First-principles data

Co₂Ni₂SiGe₃ [Pm] (-3% strain along the [010] axis, no transverse cell relaxation) was studied in GGA-PBE, where its theoretical band gap equals 0.00 eV.
Li₂BiNbO₆ [R3̄] ((0001) plane strained biaxially by +1%) was studied in HSE06@PBE, where its theoretical band gap equals 2.64 eV.
AlB₃N₄ [Imm2] was studied in GFN1-xTB (tight binding) (remark: doubtful: it relaxed to a cell whose proportions differ from the given one's by over 8%), where its theoretical band gap equals 0.64 eV.
Measurements on ZnAu (Pm-3m) find a band gap of 0 eV (CsCl type, a metal, no gap). B2 ZnAu [Pm3̄m] was studied in r²SCAN, where its theoretical band gap equals 0.00 eV.
Experimentally, bulk TiTe2 (P-3m1) has a band gap of 0 eV (metallic, no gap). Within optB86b-vdW, a 2D sheet of 1T-TiTe₂ (number of layers: 5) is found to have a theoretical band gap of 0.00 eV.
Within HSE06@PBE, a 2D sheet of BiSb₃Te₂Se₄ is found to have a theoretical band gap of 0.80 eV.
Within r2SCAN+D4, NSe2Br3 [Fmm2] is found to have a theoretical band gap of 0.96 eV.
As measured, CoCl2 (R-3m) has an optical gap of 3.35 eV (single crystal, charge-transfer absorption edge). Within r2SCAN+rVV10, CoCl2 [P42/nmc] is found to have a theoretical band gap of 1.84 eV.
KLiSe [P4/nmm] was studied in HSE, where its theoretical band gap equals 3.68 eV.
Y₃B₁₀C₄ [Amm2] (nonmagnetic calculation) was studied in r²SCAN, where its theoretical band gap equals 0.00 eV.
A 2D sheet of SbOBr was studied in GGA-PBE, where its theoretical band gap equals 1.74 eV.
Li₃AuC₄ [R3̄m] was studied in DD-r2SCANH with spin-orbit coupling, where its theoretical band gap equals 3.29 eV.
Na₅GaGe₂ [P2₁/m] was studied in DD-RSH-CAM with spin-orbit coupling, where its theoretical band gap equals 0.46 eV.
Tl₃MoO₃F₃ [R3] was studied in r²SCAN, where its theoretical band gap equals 3.35 eV.
RaCO₃ [Pmmn] was studied in r²SCAN, where its theoretical band gap equals 5.37 eV.
RbAu [P1̄] was studied in HSE, where its theoretical band gap equals 0.00 eV.
Ge₂As [R3̄m] was studied in HSE, where its theoretical band gap equals 0.00 eV.
scheelite YbPO₄ was studied in r²SCAN, where its theoretical band gap equals 0.63 eV.
PbTiF₆ [F4̄3m] was studied in r²SCAN, where its theoretical band gap equals 5.19 eV.
When unstrained RuSi (P213) is measured, the band gap is 0.31 eV (activated resistivity). B20 RuSi ((001) plane strained biaxially by -2.25%) was studied in GW (G0W0@PBEsol) (remark: doubtful: the step to a band edge, which was taken from another method's bands, may not hold here), where its theoretical band gap equals 0.19 eV.
Within AM05, In₂GaSb₃ (1 0 0) [Imm2] (9.0 Å thick layer) is found to have a theoretical band gap of 0.79 eV.
Ba₃Zn₂As₂O₂ [R3̄m] was studied in DD-r2SCANH with spin-orbit coupling, where its theoretical band gap equals 1.56 eV.
As measured, La2Ti2O7 (P21) has an optical gap of 4.0 eV. Within HSE, orthorhombic La₂Ti₂O₇ [Cmc2₁] is found to have a theoretical band gap of 4.44 eV.
Within GGA-PBE, gamma-ZrH [P4₂/mmc] (shear strain of +0.75% between the [001] and [100] directions) is found to have a theoretical band gap of 0.00 eV.